Simulation summary

We ran PET-OMat-S (machine-learned potential) on K2Sr2AsP (P-4m2) and found that its V/N is 35.5 Å3/atom.
We ran r2SCAN meta-GGA on Li2Si2O5 (Ccc2) and found that its heat of formation is -2.83 eV/atom. As measured, Li2Si2O5 (Ccc2) has a formation enthalpy of -2560 kJ/mol, or -2.948 eV/atom (powder, 298.15 K, hydrofluoric acid solution calorimetry).